First-principles data

Calculations on the (001) surface of Ba3Ce2(CO3)5F2 (C2/m) (ending in F over Ba, from the bulk band edges) with hybrid DFT (HSE06) yield a conduction band minimum below the vacuum level of -0.05 eV.

With DFT (r2SCAN), we obtain for Cu$_{2}$InGaO$_{4}$ (P$\bar{3}$m1) an E$_{form}$ of -1.36 eV/atom.

Calculations on YRu$_{2}$P$_{2}$ (I4/mmm) (+3.38% shear strain between [100] and [001]) with DFT (r2SCAN) yield a mean density of states in a window of roughly ±0.2 eV centred on E$_{F}$ of 0.353 states/eV per atom, a strain energy of 5.142 meV atom⁻¹ and a stress in shear of 3.116 GPa.

Calculations on MgCdHg$_{2}$Se$_{4}$ (P4mm) with PET-MAD-S 1.6 (machine-learned potential) yield a G$_{H}$ of 26.46 GPa, a Young's modulus (Voigt–Reuss–Hill average) of 69.14 GPa, an elastic stiffness coefficient c$_{11}$ of 111.6 GPa, an elastic stiffness coefficient c$_{12}$ of 50.68 GPa, an elastic stiffness coefficient c$_{13}$ of 39.08 GPa and an elastic stiffness coefficient c$_{33}$ of 72.08 GPa.

In the lab, PtAl2 (Fm-3m) shows a volume of 17.20 Å³/atom (diffraction). With DFT-PBEsol, we obtain for fluorite-type PtAl$_{2}$ (Fm$\bar{3}$m) a V/N of 17.1 Å3/atom.

With DFT (r2SCAN), we obtain for NiSbP (P2$_{1}$3) a minimum nickel–phosphorus bond distance d$_{min}$ of 2.32 Å and a minimum antimony–phosphorus bond distance d$_{min}$ of 2.53 Å.

With DFT (r2SCAN), we obtain for thortveitite-type Y$_{2}$Si$_{2}$O$_{7}$ (remark: without LO-TO splitting) a highest optical phonon frequency at Γ of 1081 1/cm.

With r2SCAN+rVV10, we obtain for Tl$_{3}$ThCl$_{7}$ (Cm) a hole mass 14° off [101] of 1.0 m_e, a hole mass 2° off [10$\bar{1}$] of 2.9 m_e and a m$_{h}$* along b of 4.5 m_e.

Calculations on BaLa$_{2}$MnSe$_{5}$ (I4/mcm) with r2SCAN+rVV10 yield an electron effective mass m$_{n}$* (density of states) of 0.56 m_e, a N$_{c}$ at 300 K of 1e+19 cm^-3, an energy separation to the next conduction band of the same spin of 0.40 eV, an effective mass of holes of 1.6 m_e, a hole density-of-states effective mass of 3.5 m_e and a hole effective density of states (Nv) at 300 K of 1.7e+20 cm^-3.

With DFT (r2SCAN), we obtain for CsRh$_{4}$ZnGaAs$_{2}$ (P4/mmm) an E$_{form}$ of -0.61 eV/atom.

With r2SCAN+rVV10, we obtain for C$_{15}$H$_{14}$N$_{2}$O$_{5}$W (P2$_{1}$) an average QTAIM charge of N of -1.22 e, an average QTAIM charge of H of 0.04 e, an average QTAIM charge of W of 1.67 e, an average QTAIM charge of C of 0.42 e and an average QTAIM charge of O of -1.20 e.

With DFT (r2SCAN), we obtain for Sr$_{3}$Ca$_{3}$Pd$_{4}$ (Amm2) a perceptual lightness L* of 77, a CIELAB a* of 1, a b* of 5 and a chroma C* of 5.